First-principles data

formula & space group & case & theory & result & lab value \\
\hline
SrGaSiH & P3m1 & biaxially strained by +2% in the (0001) plane & PBEsol & volume 18.4 Å³ per atom & unstrained SrGaSiH (P3m1): volume = 19.00 Å³/atom (diffraction) \\
BaPTe3 & P21/c & - & r2SCAN+rVV10 & volume 35.0 Å³ per atom & - \\
intermetallic TiAuAl & P6_3/mmc & - & r2SCAN+rVV10 & volume 16.2 Å³ per atom & - \\
LaCoSi2 & Cmcm & - & r2SCAN & density 5.88 g/cm³; energy above competing phases 26 meV/atom; cohesive energy 5.18 eV/atom; states at Fermi level 0.49 per eV per atom & - \\
SnSe containing 10^16.3 Na atoms/cm³, grown at 700 °C and anion richness 1 (0 = anion-poor, 1 = anion-rich) & - & - & VASP (PBEsol with hybrid band edges) & log10 of the holes per cm³ 19.75; acceptor level 0.00163 eV; supersaturation -0.983 eV & - \\
Sr(N3)2 (strontium azide) & C2/c & - & r2SCAN+rVV10 & formation energy -0.24 eV per atom & Sr(N3)2 (Fddd): formation enthalpy = 8.8 kJ/mol (298 K) \\
ordered Ga0.25Al0.75N & Cm & neutral v_N (site 6 of 8), 32-atom supercell & r2SCAN & net spin moment of the cell 0.996 μB; largest spin moment on one atom 0.152 μB & - \\
Rb3Ag3P2 & R-3m & temperature: 300 & r2SCAN & lattice thermal conductivity in its best direction at 300 K by the Boltzmann equation in r2SCAN 0.76 W/(m K); mean lattice thermal conductivity with one isotope of each element at 300 K by the Boltzmann equation in r2SCAN 0.75 W/(m K); mean width of the phonons, as a share of their frequency, in r2SCAN at 300 K 3.6 %; share of the lattice thermal conductivity that is tunnelling between modes in r2SCAN at 300 K 14 %; share of the heat-carrying phonons' scattering that is by four-phonon collisions at 300 K by the Boltzmann equation in r2SCAN 22 %; free path beyond which half of the heat is carried at 300 K by the Boltzmann equation in r2SCAN 8.5 nm & - \\
SrAu2Ga2 & P4/nmm & - & r2SCAN & density 9.65 g/cm³; energy above competing phases -21 meV/atom; cohesive energy 3.50 eV/atom; states at Fermi level 0.41 per eV per atom & - \\
magnesium iron fluoride MgFeF4 & Cmmm & (100) slab, 6.7 Å thick & PET-OMat-S (machine-learned potential) & surface energy 0.54 J/m² & - \\
GdBO3 & P-1 & - & r2SCAN & largest atomic moment 6.85 μB; magnetisation 0.00 T; lead of parallel spins over the best other order -1 meV per magnetic atom & GdBO3 (C2/c): saturation moment per atom = 1.32 μB (powder, 2 K, magnetisation saturated in 9 T) \\
CsCdCl3 (cesium cadmium chloride) & P6_3/mmc & - & r2SCAN+rVV10 & theoretical least direct gap 4.35 eV & CsCdCl3 (hexagonal perovskite, P63/mmc): optical gap = 5.13 eV (nanostructure, diffuse reflectance UV-vis) \\
WSeTe & - & 2D slab, bilayer, 180° twist, Te on top of W & PET-OMat-S+D3(BJ) (machine-learned potential) & binding energy of the two layers 0.567 J/m² & - \\
HfZrI6 & P-62m & - & HSE06 & theoretical least direct gap 0.52 eV & - \\
NiCo2S4 (nickel cobalt sulfide) & Imma & - & PBEsol & density 5.22 g/cm³; states at Fermi level 0.42 per eV per atom & - \\
lead tin iodide PbSnI2 & R-3m & - & r2SCAN+rVV10 & density 5.01 g/cm³; energy above competing phases 384 meV/atom; cohesive energy 2.53 eV/atom; states at Fermi level 0.07 per eV per atom & - \\
Ruddlesden–Popper Cs2PbI2Cl2 & - & - & r2SCAN & volume 44.5 Å³ per atom & - \\
palladium lead sulfide Pd3Pb2S2 & Pmmn & - & r2SCAN & volume 20.9 Å³ per atom & - \\
lithium tin nitride Li2SnN2 & P-3m1 & (11-20) slab, 6.5 Å thick & PBE+D3(BJ) & surface electron affinity 3.50 eV & - \\
intermetallic NbRu2Al & P4/mmm & - & PBE & theoretical band gap 0.00 eV & - \\
lithium beryllium iridium oxide Li2BeIrO4 & P4/nmm & - & r2SCAN & net magnetic moment 0.00 μB per atom & - \\
InTe (indium monotelluride) & - & 2D slab, bilayer, 180° twist, Te on top of In & LDA & theoretical band gap 0.93 eV & - \\
CsLiHfSe2S & Cmcm & - & r2SCAN & theoretical least direct gap 1.80 eV & - \\
LiAsF6 (lithium hexafluoroarsenate) & R-3 & - & PET-MAD-S 1.6+D3(BJ) (machine-learned potential) & formation energy -2.62 eV per atom & - \\
PbHgS2 & P3m1 & - & optB88-vdW & hole mass (harmonic mean over directions) 0.678 m_e & - \\
B2 ZrRu & Pm-3m & - & PBEsol & volume 16.9 Å³ per atom & volume = 17.21 Å³/atom (diffraction) \\
Ba4CdZnAs4 & I222 & - & HSE06 & theoretical band gap 1.22 eV & - \\
BaMg2(SO4)3 & R-3c & (01-12) surface & r2SCAN & surface energy 0.56 J/m² & - \\
indium gallium nitride InGa2N3 & P3m1 & - & PET-OMAD-S (machine-learned potential) & bulk modulus 157 GPa & - \\
strontium cobalt germanide SrCo2Ge2 & I4/mmm & element: Ge & PBEsol, harmonic & lowest optical phonon at Γ (negative if imaginary) by PBEsol 144 cm⁻¹; highest phonon at Γ without the LO shift by PBEsol 299 cm⁻¹; lowest phonon among the waves that double the cell (negative if imaginary) by PBEsol 80 cm⁻¹; most imaginary phonon (negative, or 0 if there is none) by PBEsol 0 cm⁻¹; top of the phonon spectrum by PBEsol 299 cm⁻¹; mean phonon frequency by PBEsol 186 cm⁻¹ & - \\
thorium platinum germanide ThPt2Ge2 & P4/nmm & - & r2SCAN & net magnetic moment 0.00 μB per atom & - \\
ordered Ga0.5In0.5N & I-42d & constrained to the ScInN2 lattice & PBE0 & theoretical band gap 1.59 eV & Ga0.5In0.5N (alloy, wurtzite, P63mc): band gap = 1.75 eV (film, 295 K, optical absorption) \\